Calculated properties

With PBEsol+DMFT, we obtain for cubic perovskite BaNbO₃ (Pm3̄m, #221) (under biaxial strain of +1% in the (111) plane) an electronic specific heat coefficient of 4.620 mJ/(mol K²).

Calculations on Cr1 Ru3 (Pm3̄m, #221) with PBEsol+DMFT yield an electronic specific heat coefficient of 14.112 mJ/(mol K²).

With PBEsol+DMFT, we obtain for Ca1 O2 Rh2 Sr1 (P4̄m2, #115) (SL with (m, n) = (1, 1)) an electronic specific heat coefficient of 26.718 mJ/(mol K²).

Calculations on Pt1 S6 V2 (C2/m, #12) (uniaxially strained by +1% along [010]) with PBEsol+DMFT yield an electronic specific heat coefficient of 5.265 mJ/(mol K²).

Calculations on a film with its surfaces parallel to the (110) planes of Co5 Pt4 (approx. thickness: 11 Å, orientation: {100} (parent cubic basis)) with PBEsol+DMFT yield an electronic specific heat coefficient of 202.50 mJ/(mol K²).

Calculations on B2 Ga1 Mn5 (I4/mcm, #140) (using the Mn₅B₂Si cell parameters) with PBEsol+DMFT yield an electronic specific heat coefficient of 78.672 mJ/(mol K²).

With PBEsol+DMFT, we obtain for spinel trinickel tetraselenide (Ni3Se4) an electronic specific heat coefficient of 15.106 mJ/(mol K²).

Calculations on BaRhIrSn2 (P4/nmm) with PBEsol+DMFT yield an electronic specific heat coefficient of 11.610 mJ/(mol K²).

With PBEsol+DMFT, we obtain for Pd3 Se4 (C2/m, #12) (uniaxially strained by -1.5% along [100]) an electronic specific heat coefficient of 7.427 mJ/(mol K²).

With PBEsol+DMFT, we obtain for Li7 Ni1 (Fm3̄m, #225) an electronic specific heat coefficient of 9.800 mJ/(mol K²).

Calculations on TaRuSi (Cmcm) with PBEsol+DMFT yield an electronic specific heat coefficient of 4.200 mJ/(mol K²). Experimentally, TaRuSi (Ima2) has a Sommerfeld coefficient of 7.86 mJ/(mol K²) (at low temperatures, from the heat capacity, on a polycrystal).

Calculations on Fe1 Ga5 Ru4 (P4/mmm, #123) with PBEsol+DMFT yield an electronic specific heat coefficient of 46.01 mJ/(mol K²).

Calculations on HfCoSi (Pnma) with PBEsol+DMFT yield an electronic specific heat coefficient of 5.769 mJ/(mol K²).

With PBEsol+DMFT, we obtain for the (110) surface plane of Sn1 V1 W1 (I4/mmm, #139) (film 4.5 angstroms in thickness) an electronic specific heat coefficient of 19.245 mJ/(mol K²).

Calculations on Mo1 Zr3 (Immm, #71) with PBEsol+DMFT yield an electronic specific heat coefficient of 9.844 mJ/(mol K²).

Calculations on ordered TiTa₂.₅Nb₀.₅ (I4/mmm, #139) with PBEsol+DMFT yield an electronic specific heat coefficient of 16.552 mJ/(mol K²).

Calculations on NbMoC2 (P63/mmc) with PBEsol+DMFT yield an electronic specific heat coefficient of 11.296 mJ/(mol K²).

With PBEsol+DMFT, we obtain for Nb1 Pd1 (P4/mmm, #123) an electronic specific heat coefficient of 4.016 mJ/(mol K²).

With PBEsol+DMFT, we obtain for Co1 P1 Sc2 (Amm2, #38) an electronic specific heat coefficient of 10.600 mJ/(mol K²).

Calculations on TiF (R-3m) (at 3 GPa) with PBEsol+DMFT yield an electronic specific heat coefficient of 1.654 mJ/(mol K²).

Calculations on the (101̄0) surface plane of Fe3 Ga2 Nb1 (P3̄m1, #164) (film 7.1 angstroms in thickness) with PBEsol+DMFT yield an electronic specific heat coefficient of 73.32 mJ/(mol K²).

With PBEsol+DMFT, we obtain for Zr2NbAu (P4/mmm) an electronic specific heat coefficient of 11.392 mJ/(mol K²).

Calculations on Co2 Cu2 Pt1 (R3̄m, #166) (using the Co₂NiCu₂ cell parameters) with PBEsol+DMFT yield an electronic specific heat coefficient of 38.030 mJ/(mol K²).

With PBEsol+DMFT, we obtain for LaRu2AsSi (I4mm) an electronic specific heat coefficient of 4.795 mJ/(mol K²).

Calculations on L12 Pt₃Ni (Pm3̄m, #221) with PBEsol+DMFT yield an electronic specific heat coefficient of 26.136 mJ/(mol K²).

Calculations on IrRhCdAl (F-43m) with PBEsol+DMFT yield an electronic specific heat coefficient of 2.972 mJ/(mol K²).

With PBEsol+DMFT, we obtain for Al1 Ni2 Pd1 (P4/mmm, #123) (uniaxially strained by -1.5% along [001], zero transverse strain) an electronic specific heat coefficient of 21.228 mJ/(mol K²).

With PBEsol+DMFT, we obtain for Al9 Mo1 Pt1 W1 (P312, #149) an electronic specific heat coefficient of 12.06 mJ/(mol K²).

Calculations on the (101̄0) surface plane of Cr1 Nb1 P1 (P6̄2m, #189) (film 5.5 angstroms in thickness) with PBEsol+DMFT yield an electronic specific heat coefficient of 13.851 mJ/(mol K²).

With PBEsol+DMFT, we obtain for Ca1 Ni1 Si2 Zn1 (I4̄m2, #119) an electronic specific heat coefficient of 4.685 mJ/(mol K²).

Calculations on Nb1 S4 W2 (C2/m, #12) with PBEsol+DMFT yield an electronic specific heat coefficient of 8.673 mJ/(mol K²).

Calculations on In2 Pd6 Sb1 Sn1 (P6̄m2, #187) (using the Ni₆In₂SnSb cell parameters) with PBEsol+DMFT yield an electronic specific heat coefficient of 8.45 mJ/(mol K²).